Y₃ScO₆ [R3̄, #148], Mg dopant on an Y site (Mg_Y); r2SCAN with HSE06 band edges (remark: further charges may be stable); (0/-1) acceptor level above the valence band: 1.26 eV; (0/-1) acceptor level below the conduction band: 4.95 eV
AgInAs2Se6 [P-31c]; r2SCAN+rVV10; V/N: 25.5 Å³/atom
Y₃Ru₃Zn₈ [C2/m, #12], neutral Y vacancy (V_Y) (12-fold site), supercell size: 28 atoms; optB88-vdW; DOS within ~0.4 eV of EF: 0.642 states/eV per atom
CaBe₃O₄(202̄3) surface [P6̄2c, #190]; r²SCAN; E_surf: 1.13 J m⁻²
In₂GaSb₃ [C2/m, #12], C2/m atomic arrangement; rev-vdW-DF2; DOS within ~0.4 eV of EF: 0.581 states/eV per atom
film of hexagonal CrSb(0001) on rhombohedral Sb₂Te₃(0001); r2SCAN+rVV10; minimum interfacial distance: 2.86 Å; interface dipole barrier: -1.08 eV
RhAs [Pnma]; PBEsol; volumetric mass density: 9.65 g/cm^3; E_compound − E_competing phases: -8 meV per atom; electronic DOS g(EF): 0.47 per eV per atom; vs experimental value: density = 9.72 g/cm³ (cherepanovite)
Mg₅CdS₆ [C2/m, #12]; r²SCAN; % change in a per 1% change in cell volume: 0.33; axial strain εb (%) at a volume strain of 1%: 0.34; Δc/c0 in percent at a ΔV/V0 of 1%: 0.33
PtSnSe [Pca2₁, #29], S dopant on a Se site (S_Se), in the growth limit that most favours this defect; r2SCAN with HSE06 band edges; defect formation energy at mid-gap: 0.14 eV
hexagonal La₂O₃ [P3̄m1, #164], Ge dopant on a La site neighboring a N dopant on an O site (Ge_La–N_O); r²SCAN (remark: the host may rearrange around N_O(+2)); binding energy ((Ge_La–N_O)⁺³ formed from Ge_La⁺¹ + N_O⁺², positive = bound): 0.88 eV
TaW₄Ge₂Si₈ [I4/mmm, #139]; r²SCAN; heat of formation: -0.25 eV per atom
MnNi6Sn [P-6m2]; r²SCAN; magnetization: 0.82 T; spin polarisation P(EF): -50 %
Ru₄Zn₂SnGe [P4/mmm, #123]; PBEsol; minimum optical phonon frequency ω_min at the Γ point (imaginary modes negative): 78.28 1/cm; phonon-limited in-plane resistivity ρab at 300 K: 16.79 μΩ·cm; c-axis resistivity due to electron-phonon scattering at 300 K: 19.50 μΩ·cm; EPC constant λ: 0.500; electron MFP at 300 K: 4.214 nm
RbNiPdF₆ [C2, #5]; HSE06; largest absolute integrated magnetization in any Ni atomic sphere: 1.75 μ_B; largest absolute integrated magnetization in any Pd atomic sphere: 0.62 μ_B; largest absolute integrated magnetization in any F atomic sphere: 0.15 μ_B
nitratine (NaNO3) [R-3c]; r²SCAN (remark: without LO-TO splitting); top zone-centre optical mode: 1410 1/cm; vs experimental value: NaNO3 (R-3c): highest zone-centre phonon = 1384 cm⁻¹ (powder, film, micro-Raman)
MgGa₄Al₃ [Pmma, #51]; r²SCAN; width of the hyperbolic frequency range: 0.00 eV; average interband dielectric loss factor ε″ over the 800–2500 nm band: 112